Calculated properties

[PBEsol] D022 vanadium trialuminide, under 12 GPa: V/N = 13.3 Å3/atom
[PET-OMat-S (machine-learned potential)] Zn5La in P6/mmm, #191: V/N = 18.4 Å3/atom [measured: volume = 18.36 Å³/atom (296 K, diffraction)]
[LDA+U] TiLiTe2 in P-3m1, #164: V/N = 22.5 Å3/atom
[r²SCAN+rVV10] LaIrAs in P213: V/N = 22.5 Å3/atom
[PBE] HgAgSbTe3 in Cc, #9: V/N = 36.4 Å3/atom
[HSE06] BaCaSn2O6 in Pmc21: V/N = 13.3 Å3/atom
[PBEsol] hcp lanthanum: V/N = 34.5 Å3/atom [measured: La (Fm-3m): volume = 37.13 Å³/atom (diffraction)]
[PBE] HfK2Se3 in Cmc2_1, #36: V/N = 33.4 Å3/atom
[PET-MAD-S 1.6 (machine-learned potential)] CaAl2Si2-type Cd2BaAs2: V/N = 27.7 Å3/atom
[PBEsol] 4H-carbon: V/N = 5.6 Å3/atom [measured: C (Fd-3m): volume = 5.67 Å³/atom (303 K, diffraction)]
[r2SCAN] Mg4BaP in Cmmm, #65: V/N = 25.9 Å3/atom
[LDA] B2 MoTa: V/N = 15.9 Å3/atom